{"compound": "LaB3O6", "space_group": "No. 4", "method": "r2SCAN", "bulk modulus [GPa]": 160}
{"compound": "RbInTe2", "space_group": "No. 140", "method": "HSEsol", "volume [Å³ per atom]": 35.5}
{"compound": "B1 NbC", "system": "+2% biaxial strain in the (001) plane", "method": "PBE", "volume [Å³ per atom]": 11.6, "experimental value": "unstrained NbC (Fm-3m): volume = 11.16 Å³/atom (diffraction)"}
{"compound": "ZrNiSi3", "space_group": "Cmmm", "method": "r2SCAN", "volume [Å³ per atom]": 14.9}
{"compound": "phi-AgIn2(101) slab", "system": "4.4 Å film", "method": "PET-MAD-S 1.6 (machine-learned potential)", "surface energy [J/m²]": 0.61}
{"compound": "α-Ti", "method": "AM05", "volume [Å³ per atom]": 16.7, "experimental value": "volume = 17.66 Å³/atom (diffraction)"}
{"compound": "AgAsS2", "space_group": "Cc", "method": "PBE", "density [g/cm³]": 4.35, "energy above competing phases [meV/atom]": 35, "cohesive energy [eV/atom]": 3.00, "experimental value": "AgAsS2 (smithite, C2/c): density = 4.88 g/cm³ (directly measured on mineral)"}
{"compound": "NaLiTe", "space_group": "No. 62", "method": "r²SCAN+rVV10", "change of the mean refractive index with pressure [10⁻³ per GPa]": 9.29, "largest stress-optic coefficient [per TPa]": 13.2, "largest acousto-optic figure of merit for longitudinal sound [10⁻¹⁵ s³/kg]": 3.71, "largest Brillouin figure n⁷p²/ρv [10⁻⁹ m² s/kg]": 120}
{"compound": "La4BiO4Br", "space_group": "No. 65", "method": "HSE06", "calculated band gap [eV]": 2.28}
{"compound": "RuBe2", "space_group": "No. 129", "method": "r2SCAN", "net magnetic moment [μB per atom]": 0.00}
{"compound": "Na2Cu(SO4)2·2H2O", "space_group": "No. 14", "method": "r2SCAN", "remark": "the magnetic order is undecided", "net magnetic moment [μB per atom]": 0.05}
{"compound": "In4Sb3P", "space_group": "No. 215", "method": "PBEsol", "bulk modulus [GPa]": 47}
{"compound": "NaLiBa2H6", "space_group": "No. 123", "method": "r2SCAN", "net magnetic moment [μB per atom]": 0.00}
{"compound": "MgAgGe", "space_group": "P4/nmm", "method": "PBE", "net magnetic moment [μB per atom]": 0.00}
{"compound": "LaRhS3", "space_group": "No. 63", "method": "r2SCAN", "electronic permittivity by r2SCAN": 14.77}
{"compound": "Cu", "space_group": "No. 225", "system": "+3% uniaxial strain along [111]", "method": "r2SCAN", "resistivity from phonons at 300 K (in the basal plane) [μΩ cm]": 1.751, "resistivity from phonons at 300 K (along c) [μΩ cm]": 1.876, "electron-phonon coupling constant λ": 0.131, "electrons' mean free path at 300 K [nm]": 38.29, "experimental value": "unstrained Cu (Fm-3m): electron–phonon coupling constant = 0.08 (femtosecond pump-probe reflectivity); unstrained Cu (fcc, Fm-3m): resistivity = 1.7 μΩ cm (293 K), resistivity = 1.69 μΩ cm"}
{"compound": "Rb2AgRhCl6", "space_group": "No. 225", "method": "r2SCAN", "volume [Å³ per atom]": 25.4}
{"compound": "Hf3Zr2S10", "system": "isolated sheet, +1% uniaxial strain along a shortest lattice vector", "method": "PBEsol", "remark": "doubtful", "mean electron effective mass [electron masses]": 0.48}
{"compound": "scheelite-type BaMoO4", "space_group": "No. 88", "system": "at 12 GPa", "method": "PBEsol", "mean electron effective mass [electron masses]": 1.81}
{"compound": "TlSbS2", "space_group": "No. 11", "method": "r²SCAN+rVV10", "volume [Å³ per atom]": 25.6, "experimental value": "TlSbS2 (P-1): volume = 26.66 Å³/atom (diffraction)"}
{"compound": "Cs5GdO4", "space_group": "No. 2", "method": "r2SCAN", "remark": "the magnetic order is undecided", "largest atomic moment [μB]": 6.80, "magnetisation [T]": 0.29, "lead of parallel spins over the best other order [meV per magnetic atom]": 0.0}
{"compound": "TlSr2NbO6", "space_group": "No. 14", "method": "DD-r²SCANH with spin-orbit coupling", "excess of the least direct gap over the band gap by DD-r2SCANH [eV]": 0.39}
{"compound": "Li2Pt2H3", "space_group": "No. 47", "method": "r2SCAN", "phonon-limited resistivity at 300 K along the best direction in r2SCAN [μΩ cm]": 2.14, "ratio of the highest to the lowest resistivity by direction in r2SCAN": 2.67, "phonon-limited resistivity at 77 K by Ziman's formula in r2SCAN [μΩ cm]": 0.37, "rise of the phonon-limited resistivity with temperature at 300 K in r2SCAN [% per K]": 0.519, "Drude lifetime of the electrons at 300 K in r2SCAN [fs]": 21.4, "plasma energy in r2SCAN [eV]": 8.03}
{"compound": "Ba2AuBi", "space_group": "No. 225", "method": "PBE", "density [g/cm³]": 7.67, "cohesive energy [eV/atom]": 3.23}
{"compound": "3R-CuAlO2", "method": "HSE06", "calculated least direct gap [eV]": 4.00, "density [g/cm³]": 5.11, "energy above competing phases [meV/atom]": -35, "experimental value": "density = 5.06 g/cm³ (delafossite)"}
{"compound": "CaScS2", "space_group": "No. 166", "method": "r2SCAN", "least plasma energy over polarisations [eV]": 3.53, "share of sunlight that a flat surface absorbs [%]": 56, "plasmonic quality −ε1/ε2 at 633 nm": 0.20, "reflectance at 633 nm [%]": 28, "transmittance of daylight through a film 10 nm thick [%]": 83, "contrast of the reflectance between polarisations at 633 nm [points]": 5}
{"compound": "Mg3PoSe2", "space_group": "P63/mmc", "method": "r²SCAN+rVV10", "net magnetic moment [μB per atom]": 0.00}
{"compound": "rutile ZnF2", "space_group": "No. 136", "system": "at 8 GPa", "method": "PBEsol", "change in volume [%]": -5.963}
{"compound": "CuCl", "space_group": "No. 216", "system": "on the lattice of CuBr", "method": "r2SCAN", "mean electron effective mass [electron masses]": 0.27, "experimental value": "unstrained CuCl (F-43m): electron mass = 0.43 m_e (experimental value from a literature table)"}
{"compound": "LaIrTe", "space_group": "No. 216", "method": "r2SCAN", "net magnetic moment [μB per atom]": 0.00}
{"compound": "TiGe", "space_group": "No. 194", "method": "PBEsol", "resistivity times mean free path, ρλ (along c) [10⁻¹⁶ Ω m²]": 31.12}
{"compound": "zinc-blende GaAs", "system": "+2.25% shear strain between [110] and [001]", "method": "PBE", "energy relative to the unstrained cell [meV/atom]": 1.945, "shear stress [GPa]": 1.167}